{"compound": "monoclinic Cs2KInF4", "space_group": "Cm, #8", "method": "HSE06", "calculated smallest valence-to-conduction band gap at the same k-point [eV]": 4.290}
{"compound": "rhombohedral TiSHCl", "space_group": "R3m, #160", "system": "-0.8% biaxial strain in the (0001) plane", "method": "B1WC", "calculated smallest valence-to-conduction band gap at the same k-point [eV]": 2.510}
{"compound": "monoclinic Ag2HgGeSeTe3(0 1 0)", "space_group": "Cm, #8", "system": "4.4 Å film", "method": "vdW-DF2", "calculated smallest valence-to-conduction band gap at the same k-point [eV]": 1.456}
{"compound": "tetragonal Pb3Hf2O7", "space_group": "I4/mmm, #139", "method": "MGGAC", "calculated smallest valence-to-conduction band gap at the same k-point [eV]": 2.449}
{"compound": "RaMg2SeS2", "space_group": "Immm", "method": "HISS", "calculated smallest valence-to-conduction band gap at the same k-point [eV]": 3.502}
{"compound": "tetragonal Rb2SI4", "space_group": "I4/mmm, #139", "system": "on the lattice of Rb2SBr4", "method": "HSE06", "calculated smallest valence-to-conduction band gap at the same k-point [eV]": 2.400}
{"compound": "orthorhombic ZrO2 (zirconium(IV) oxide)", "space_group": "Pnma, #62", "system": "at 3 GPa", "observed": "ZrO2 (monoclinic, P21/c) at ambient pressure: smallest direct gap 5.3 eV (electron energy loss spectroscopy)", "method": "HSE06@PBE", "calculated smallest valence-to-conduction band gap at the same k-point [eV]": 6.229}
{"compound": "NaSr2LaSe4", "space_group": "P2/m", "system": "-0.5% biaxial strain in the (001) plane", "method": "vdW-DF", "calculated smallest valence-to-conduction band gap at the same k-point [eV]": 1.647}
{"compound": "rhombohedral FrLuS2(11-20)", "space_group": "R-3m, #166", "system": "9.9 Å film", "method": "PBEsol", "calculated smallest valence-to-conduction band gap at the same k-point [eV]": 1.864}
{"compound": "LiO", "space_group": "P42/mnm", "system": "-3% biaxial strain in the (001) plane", "observed": "unstrained LiO (P63/mmc): optical gap 3.0 eV (powder, 295 K, UV/Vis diffuse reflectance)", "method": "TASK", "calculated smallest valence-to-conduction band gap at the same k-point [eV]": 5.137}
{"compound": "cubic K3ScF6", "method": "HSE06", "calculated smallest valence-to-conduction band gap at the same k-point [eV]": 8.282, "optical transition energy (median) [eV]": 18.41}
{"compound": "monoclinic GeC2O4", "space_group": "C2/c, #15", "method": "HLE17", "calculated smallest valence-to-conduction band gap at the same k-point [eV]": 3.275}
{"compound": "rhombohedral NaSc2BiO6", "space_group": "R3, #146", "method": "HSE06", "calculated smallest valence-to-conduction band gap at the same k-point [eV]": 3.533}
{"compound": "monoclinic PbCd5Se6", "space_group": "C2/m, #12", "system": "on the lattice of PbSn5Se6", "method": "SCAN+rVV10", "remark": "doubtful: a control may not isolate what it is meant to, or may not be quite as described", "calculated smallest valence-to-conduction band gap at the same k-point [eV]": 1.320}
{"compound": "rhombohedral Mg3N2 (trimagnesium dinitride)", "space_group": "R-3c, #167", "observed": "Mg3N2 (Ia-3): band gap 2.8 eV", "method": "MN15-L", "calculated smallest valence-to-conduction band gap at the same k-point [eV]": 1.728}
{"compound": "tetragonal Mg3BeN2O", "space_group": "P4/mmm, #123", "method": "DD-r²SCANH", "calculated smallest valence-to-conduction band gap at the same k-point [eV]": 3.376}
{"compound": "rhombohedral GaN (gallium mononitride)", "space_group": "R3m, #160", "system": "on the lattice of AlN", "observed": "unstrained GaN (wurtzite, P63mc): band gap 3.4 eV (at Γ)", "method": "HSE06", "calculated smallest valence-to-conduction band gap at the same k-point [eV]": 3.783}
{"compound": "monoclinic K2CaCl4", "space_group": "C2/m, #12", "method": "HSEsol", "calculated smallest valence-to-conduction band gap at the same k-point [eV]": 6.333}
{"compound": "tetragonal LiNa2VSe4", "space_group": "I-42m, #121", "method": "N12-SX", "calculated smallest valence-to-conduction band gap at the same k-point [eV]": 1.786}
{"compound": "triclinic Pb4H6Cl10Si4", "space_group": "P-1, #2", "system": "at 4.5 GPa", "method": "HSEsol", "calculated smallest valence-to-conduction band gap at the same k-point [eV]": 2.636}
{"compound": "orthorhombic Cd2Zn2S3Te", "space_group": "Amm2, #38", "system": "at 4 GPa", "method": "HISS", "calculated smallest valence-to-conduction band gap at the same k-point [eV]": 1.536}
{"compound": "monoclinic Sb2O3 (antimony sesquioxide)", "space_group": "P21/m, #11", "system": "at 8 GPa", "observed": "Sb2O3 (Pccn): optical gap 3.32 eV (taking the transition as direct, at an unstated temperature, by diffuse reflectance, on a powder)", "method": "BEEF-vdW", "calculated smallest valence-to-conduction band gap at the same k-point [eV]": 2.410}
{"compound": "tetragonal Ag2CuSbSe4", "space_group": "I-42m, #121", "method": "HISS", "remark": "doubtful", "calculated smallest valence-to-conduction band gap at the same k-point [eV]": 0.381}
{"compound": "monoclinic K4H2ClBr", "space_group": "P2/m, #10", "system": "at 2 GPa", "method": "GW (G0W0@r²SCAN)", "calculated smallest valence-to-conduction band gap at the same k-point [eV]": 6.848}
{"compound": "tetragonal CdPbSeTe", "space_group": "P4/nmm, #129", "system": "at 4 GPa", "method": "r²SCAN+D3(BJ)", "remark": "doubtful: the gap is so narrow that the bands may be crossed or inverted", "calculated smallest valence-to-conduction band gap at the same k-point [eV]": 1.124}
{"compound": "orthorhombic Cu2ZnSiS2Se2", "space_group": "Fmm2, #42", "system": "at 2 GPa", "method": "HSE06", "calculated smallest valence-to-conduction band gap at the same k-point [eV]": 2.070}
{"compound": "triclinic In2Si4O11", "space_group": "P-1, #2", "method": "HSE06+D3", "calculated smallest valence-to-conduction band gap at the same k-point [eV]": 4.147}
{"compound": "monoclinic Sn2CdO2Cl2", "space_group": "C2/m, #12", "method": "HSE06", "calculated smallest valence-to-conduction band gap at the same k-point [eV]": 3.125}
{"compound": "trigonal Ga5Al3Se7S", "space_group": "P3m1, #156", "system": "at 0.5 GPa", "method": "r2SCAN", "calculated smallest valence-to-conduction band gap at the same k-point [eV]": 1.305}
{"compound": "C11H24Cl6Ga2Te2", "space_group": "P-1", "method": "HSE06+D3", "calculated smallest valence-to-conduction band gap at the same k-point [eV]": 5.086}
{"compound": "Pb4Hg2Se2TeS3", "space_group": "C2", "method": "rev-vdW-DF2", "calculated smallest valence-to-conduction band gap at the same k-point [eV]": 0.561}
{"compound": "X2-scandium monosilicate", "system": "+0.75% biaxial strain in the (001) plane", "method": "DD-r²SCANH", "calculated smallest valence-to-conduction band gap at the same k-point [eV]": 7.501}